Calculated properties

Compound  Symmetry  expt.  Theory  Remark  Average volume per atom [Å3/atom]
ScRhZn2Cd2  Imm2  -  r²SCAN  -  16.8
Ir2SnSi  Pmmn  -  r²SCAN  -  16.8
Y2Ir5GeB2  P4/mbm, no. 127  -  r²SCAN  -  14.4
Hg2SnSe2  R-3m, no. 166  -  r2SCAN+rVV10  -  24.9
Mg2Sc2Mn  I4/mmm  -  PBEsol  -  19.8
K2Ca2Ge2O7  P-31m, no. 162  -  r²SCAN  -  14.5
ZrPt2Cu  I4/mmm, no. 139  -  SevenNet-0 (machine-learned potential)  -  16.1
HoI2Cl  C2/m, no. 12  -  r2SCAN+rVV10  -  39.3
RhCo3  Pm-3m, no. 221  -  r²SCAN  doubtful  11.9
Cu2NI  P-6m2, no. 187  -  SevenNet-0 (machine-learned potential)  -  19.8
manganese aluminum  Pm-3m, no. 221  -  r²SCAN  -  13.9
Fe2Ga3N5  I-4m2, no. 119  -  r²SCAN  -  11.3
CdGa2Te2Se2  C2  -  r2SCAN+rVV10  -  28.8
SrTi2O5  Cmcm, no. 63  SrTi2O5 (Cmm2): volume = 24.65 Å³/atom (diffraction)  HSE06  -  16.0
YNiPuO6  P-31c, no. 163  -  r2SCAN+U  -  13.0
Mg5In2  Cmcm, no. 63  -  r²SCAN  -  22.7
Zr5Ge3N  P63/mcm, no. 193  -  r²SCAN  -  17.4
Tl3InTiGeO10  Pmn21, no. 31  -  HSE06  -  12.2
LaPr2NdN4  P2/m, no. 10  -  r²SCAN  -  17.8
TiNbB3  Cmcm, no. 63  -  r²SCAN  -  9.7
Cs3Bi2I6Cl3  P-3m1, no. 164  -  revPBE+D3  -  42.7
Cu2AuO3  C2, no. 5  -  r²SCAN  -  11.0
InAl3As2P2  P3m1  -  PET-OMAD-S (machine-learned potential)  -  22.9
C4H6BCrF5N2  C2/c, no. 15  volume = 12.16 Å³/atom (300 K, diffraction)  r2SCAN+rVV10  -  10.7